Simulation summary

[r²SCAN] PtTe₃ [#123]: calculated band gap = 0.00 eV
[r2SCAN+rVV10] Cs2SnBr4I2 [I4/mmm]: calculated band gap = 0.95 eV [experiment: Cs2SnBr4I2 (alloy, Fm-3m): band gap 1.63 eV (film, from diffuse reflectance spectra)]
[HSE] La₃NOS₂ [#12], +1.5% shear deformation between [100] and [010]: calculated band gap = 2.93 eV
[HSE] Ra₄SrO₅ [#87]: calculated band gap = 3.30 eV
[HSE] WIr [#123], (110) face, slab thickness = 7.8 Å: calculated band gap = 0.00 eV
[SG4] C₁₂H₄N₂S₂ [#2]: calculated band gap = 0.42 eV
[HSE] MoₓPt₁₋ₓS₂ (x = 0.85) [#160], random solid solution: calculated band gap = 0.68 eV
[PBEsol+U+D3(BJ)-ATM] tetragonal strontium titanate [#140]: calculated band gap = 2.51 eV [experiment: band gap 3.26 eV (perovskite, single crystal, 3 K, optical absorption)]
[r²SCAN] Mn2HF3 [P21/c]: calculated band gap = 2.06 eV
[HSE] Ni₁₂Pd₂Ge₇ [#174]: calculated band gap = 0.00 eV
[LDA] InGaAlBP4 [I-4]: calculated band gap = 1.09 eV
[r²SCAN] Li₄Br₃Cl [#31]: calculated band gap = 5.81 eV
[LDA] Zr4CN3 [R-3m], +1.5% shear strain between [0001] and [1-100]: calculated band gap = 0.00 eV
[HSE] TiFeAl2 [I4/mmm]: calculated band gap = 0.00 eV
[r²SCAN] Ca₂BiO₂(PO₄) [#36]: calculated band gap = 4.03 eV
[r²SCAN] Ba₂CaC₆O₆N₆ [#148]: calculated band gap = 5.08 eV